Computed values

1. AuRhSnSe3 (Cmcm): r²SCAN unscreened Drude ħω_p 1.89 eV, smallest principal value of unscreened ħω_p 1.39 eV, lowest plasmon excitation energy 16.83 eV, α_s (opaque sample) 54 %, VLT (10 nm film) 31 %, width of the hyperbolic region 0.00 eV
2. WNiP8 (P-31c): r²SCAN unscreened Drude ħω_p 1.77 eV, smallest principal value of unscreened ħω_p 1.61 eV, α_s (opaque sample) 47 %, VLT (10 nm film) 20 %, width of the hyperbolic region 0.00 eV, avg. Im ε_inter for λ from 800 to 2500 nm 28
3. Mg2Pd2Si (C2/c): r²SCAN unscreened Drude ħω_p 4.61 eV, smallest principal value of unscreened ħω_p 3.43 eV, lowest plasmon excitation energy 15.34 eV, −ε_1/ε_2 at 633 nm 0.31, α_s (opaque sample) 38 %, VLT (10 nm film) 27 %
4. Mg5Pd (Cmmm): r²SCAN unscreened Drude ħω_p 6.69 eV, smallest principal value of unscreened ħω_p 6.09 eV, lowest plasmon excitation energy 11.54 eV, −ε_1/ε_2 at 633 nm 0.80, α_s (opaque sample) 25 %, VLT (10 nm film) 18 %
5. Sc2Ag4Zn3 (Fmmm): r²SCAN unscreened Drude ħω_p 4.70 eV, smallest principal value of unscreened ħω_p 4.45 eV, lowest plasmon excitation energy 11.01 eV, −ε_1/ε_2 at 633 nm 0.38, α_s (opaque sample) 37 %, VLT (10 nm film) 34 %
6. Y8C3NS4 (R-3m): r²SCAN unscreened Drude ħω_p 3.12 eV, smallest principal value of unscreened ħω_p 2.96 eV, lowest plasmon excitation energy 1.02 eV, spectral width of the transmission window above the plasmon 0.36 eV, α_s (opaque sample) 69 %, VLT (10 nm film) 54 %
7. Ta2Si (Pnma): r²SCAN unscreened Drude ħω_p 3.52 eV, smallest principal value of unscreened ħω_p 2.98 eV, lowest plasmon excitation energy 21.34 eV, α_s (opaque sample) 43 %, VLT (10 nm film) 20 %, width of the hyperbolic region 0.00 eV
8. Co (Im-3m): r²SCAN unscreened Drude ħω_p 8.84 eV, lowest plasmon excitation energy 15.34 eV, −ε_1/ε_2 at 633 nm 0.32, α_s (opaque sample) 27 %, VLT (10 nm film) 34 %, avg. Im ε_inter for λ from 800 to 2500 nm 12 [expt.: Co (P63/mmc): plasma energy 3.97 eV (Drude fit by eye to infrared optical constants)]
9. C15 ScNi2: r²SCAN unscreened Drude ħω_p 3.44 eV, lowest plasmon excitation energy 9.73 eV, −ε_1/ε_2 at 633 nm 0.79, α_s (opaque sample) 34 %, VLT (10 nm film) 23 %, avg. Im ε_inter for λ from 800 to 2500 nm 57
10. Mg8Ir2Ga (C2/m): r²SCAN unscreened Drude ħω_p 3.86 eV, smallest principal value of unscreened ħω_p 3.26 eV, lowest plasmon excitation energy 12.54 eV, −ε_1/ε_2 at 633 nm 0.37, α_s (opaque sample) 35 %, VLT (10 nm film) 19 %
11. Ba2Au7Sb (P-4m2): r²SCAN unscreened Drude ħω_p 3.73 eV, smallest principal value of unscreened ħω_p 2.20 eV, −ε_1/ε_2 at 633 nm 0.34, α_s (opaque sample) 42 %, VLT (10 nm film) 32 %, width of the hyperbolic region 0.00 eV
12. Zr4RhC2 (Cmcm): r²SCAN unscreened Drude ħω_p 2.76 eV, smallest principal value of unscreened ħω_p 1.94 eV, lowest plasmon excitation energy 18.30 eV, α_s (opaque sample) 46 %, VLT (10 nm film) 32 %, width of the hyperbolic region 0.00 eV
13. CaCo2ZnGe2 (P-3m1): r²SCAN unscreened Drude ħω_p 4.35 eV, smallest principal value of unscreened ħω_p 2.29 eV, lowest plasmon excitation energy 15.74 eV, −ε_1/ε_2 at 633 nm 0.15, α_s (opaque sample) 48 %, VLT (10 nm film) 35 %
14. TiV2W (F-43m): r²SCAN unscreened Drude ħω_p 4.42 eV, lowest plasmon excitation energy 10.39 eV, α_s (opaque sample) 38 %, VLT (10 nm film) 20 %, avg. Im ε_inter for λ from 800 to 2500 nm 49
15. YPd5Au2 (I4/mmm): r²SCAN unscreened Drude ħω_p 3.97 eV, −ε_1/ε_2 at 633 nm 0.20, α_s (opaque sample) 40 %, VLT (10 nm film) 24 %, width of the hyperbolic region 0.00 eV, avg. Im ε_inter for λ from 800 to 2500 nm 42
16. Sr2Pd5Cu2Sb (P4/mbm): r²SCAN unscreened Drude ħω_p 2.75 eV, smallest principal value of unscreened ħω_p 2.39 eV, lowest plasmon excitation energy 9.69 eV, α_s (opaque sample) 46 %, VLT (10 nm film) 22 %, width of the hyperbolic region 0.00 eV
17. Y2ZnAl (Fm-3m): r²SCAN unscreened Drude ħω_p 3.51 eV, lowest plasmon excitation energy 13.01 eV, α_s (opaque sample) 46 %, VLT (10 nm film) 20 %, avg. Im ε_inter for λ from 800 to 2500 nm 19
18. CaLa2Mg (P4/mmm): r²SCAN unscreened Drude ħω_p 2.26 eV, lowest plasmon excitation energy 9.90 eV, −ε_1/ε_2 at 633 nm 0.64, α_s (opaque sample) 39 %, VLT (10 nm film) 34 %, avg. Im ε_inter for λ from 800 to 2500 nm 37
19. Rh3Zn5 (Cmmm): r²SCAN unscreened Drude ħω_p 4.15 eV, smallest principal value of unscreened ħω_p 3.60 eV, lowest plasmon excitation energy 14.15 eV, −ε_1/ε_2 at 633 nm 0.15, α_s (opaque sample) 41 %, VLT (10 nm film) 25 %
20. PtRhTe2 (Amm2): r²SCAN unscreened Drude ħω_p 4.23 eV, smallest principal value of unscreened ħω_p 3.35 eV, lowest plasmon excitation energy 18.41 eV, α_s (opaque sample) 43 %, VLT (10 nm film) 27 %, width of the hyperbolic region 0.00 eV
21. Cu2Sb2Se5 (C2/m): r²SCAN+rVV10 unscreened Drude ħω_p 2.42 eV, smallest principal value of unscreened ħω_p 1.74 eV, lowest plasmon excitation energy 17.23 eV, α_s (opaque sample) 60 %, VLT (10 nm film) 33 %, width of the hyperbolic region 0.00 eV
22. Ra4Pd (P2/m): r²SCAN+rVV10 unscreened Drude ħω_p 1.88 eV, smallest principal value of unscreened ħω_p 1.81 eV, lowest plasmon excitation energy 5.83 eV, −ε_1/ε_2 at 633 nm 0.44, α_s (opaque sample) 44 %, VLT (10 nm film) 40 %
23. LaMg8Ir4 (I4/mmm): r²SCAN unscreened Drude ħω_p 3.98 eV, smallest principal value of unscreened ħω_p 3.10 eV, lowest plasmon excitation energy 11.65 eV, −ε_1/ε_2 at 633 nm 0.07, α_s (opaque sample) 41 %, VLT (10 nm film) 33 %
24. Mg2HfPd2 (Cmmm): r²SCAN unscreened Drude ħω_p 5.59 eV, smallest principal value of unscreened ħω_p 5.36 eV, lowest plasmon excitation energy 10.89 eV, −ε_1/ε_2 at 633 nm 0.77, α_s (opaque sample) 35 %, VLT (10 nm film) 44 %